compound & symmetry & system & method & computed band gap [eV] & experimental value \\
\hline
Nb3Al & Immm & - & DFT-PBE & 0.00 & Nb3Al (Pm-3n): band gap 0 eV (a metal, no gap) \\
α-NaAlO2 & R-3m & - & evGW0 & 8.85 & - \\
InTe & Fm-3m & at 3 GPa & DFT-PBEsol & 0.00 & InTe (tetragonal TlSe-type, I4/mcm) at ambient pressure: band gap 0.4 eV (77 K, scanning tunnelling spectroscopy) \\
Na2Pt & P63/mmc & - & optB88-vdW & 0.00 & - \\
ordered Hf₀.₅Ti₀.₅N & R3m, no. 160 & on the lattice of HfZrN2 & DFT-HSE06 & 0.00 & - \\
rock-salt BaTe & Fm-3m & +0.75% uniaxial strain along [110] & HSEsol & 2.18 & - \\
GaAlTeO6 & P-421m & - & HSE06@PBE & 3.00 & - \\
RbTlPbO₂ & P2₁/c, no. 14 & - & r²SCAN+rVV10 & 1.67 & - \\
ScHf3C4 & Pm-3m & - & DFT-r2SCAN & 0.00 & - \\
LiBe(CO3)F & R3 & - & DD-r²SCANH & 11.55 & - \\
RbInTe₂ & I4/mcm, no. 140 & - & PBE0@PBE & 2.45 & - \\
CsScH₂As₂O₈ & P2₁/c, no. 14 & - & DD-r²SCANH with spin-orbit coupling & 8.08 & - \\
NaTh₂As₃ & Immm, no. 71 & - & r²SCAN+rVV10 & 0.49 & - \\
Tl4ZrO4 & I-4 & - & DFT-HSE06 & 2.56 & - \\
ordered Ga₀.₅Al₀.₅N & R-3m, no. 166 & - & DFT-PBEsol & 2.30 & - \\
NaLi₂Sb & Fm-3m, no. 225 & at 2.5 GPa & GW (G0W0@PBE) & 1.54 & - \\
silica & Fd-3m, no. 227 & -1.2% uniaxial strain along [111] & HSE06@PBE & 7.17 & unstrained SiO2 (phase not stated): band gap 9.0 eV (indirect) \\
Li2O & Fm-3m & - & GW (G0W0@LDA) & 7.68 & band gap 8.0 eV (single crystal) \\
tungsten(VI) oxide & R3c, no. 161 & - & DFT-r2SCAN & 2.63 & WO3 (P21/c): band gap 2.7 eV (indirect) \\
NaZn₄AsTe₃ & P6₃mc, no. 186 & - & HSE06+D3 & 2.10 & - \\
Ca₂ScSbO₆ & R3, no. 146 & - & r²SCANh & 5.77 & - \\
Lu2S2BrCl & Pmm2 & - & DFT-HSE06 & 3.86 & - \\
ordered Al₀.₅In₀.₅Sb & P-4m2, no. 115 & - & MS2 & 0.98 & - \\
Sc(SCN)Cl2 & P-1 & - & r²SCAN+D4 & 2.99 & - \\